Computed values

At the r2SCAN level, monoclinic MgGeO3 (P2_1/c, #14) shows a computed band gap of 3.81 eV. Experiment gives MgGeO3 (Pbca) an optical gap of 5.68 eV (polycrystal, 295 K, diffuse reflectance). According to the Bethe-Salpeter equation (on r²SCAN's bands), triclinic BiZn2VO6 (P-1, #2) (gap: HSE06) has a binding energy of the lowest singlet exciton by the Bethe-Salpeter equation of 0.699 eV, a height of the first bright exciton above the lowest singlet of 127 meV, a separation of the lowest singlet from the first that isn't dark of 31 meV, a total oscillator strength of the first bright exciton of 0.22 per nm³, a best-polarised oscillator strength of the first bright exciton of 0.6 per nm³ and a height of the lowest singlet exciton above the lowest triplet of 190.7 meV. At the PBEsol level, Cd4S3Te (Pm) shows a lattice constant a of 6.909 Å, a lattice constant b of 4.235 Å, a lattice constant c of 7.337 Å, a density of 5.209 g/cm³, a mean distance to the nearest neighbour of 2.552 Å and a β of the conventional cell of 90.13 °. At the PBEsol level, orthorhombic Sr2Mg2PdPtSi4 (C222, #21) (+2.25% equibiaxial strain in (100)) shows a volume of 19.7 Å³/atom. At the r2SCAN level, SrHfSi2O7 (C2) shows a formation energy of -3.35 eV/atom. According to r2SCAN, Ga2Al4O9 (P-3c1) has a rms displacement at 298 K (Ga, c) of 0.057 Å, a rms displacement at 298 K (Ga, perpendicular to c) of 0.054 Å, a rms displacement at 298 K (Al, c) of 0.057 Å, a rms displacement at 298 K (Al, perpendicular to c) of 0.055 Å, a rms displacement at 298 K (O, c) of 0.062 Å and a rms displacement at 298 K (O, perpendicular to c) of 0.058 Å. At the r2SCAN level, tetragonal TaFeRh2 (P4/mmm, #123) shows a reflectance (450 nm) of 62 %, a reflectance (550 nm) of 61 %, a reflectance (633 nm) of 59 % and a reflectance (650 nm) of 58 %. According to MACE-MPA-0+D3(BJ) (machine-learned potential), a two-dimensional (2D) nanosheet of rhombohedral Bi2SSe2 (R3m, #160) (2 layers thick) has a cleavage energy of 0.35 J/m2.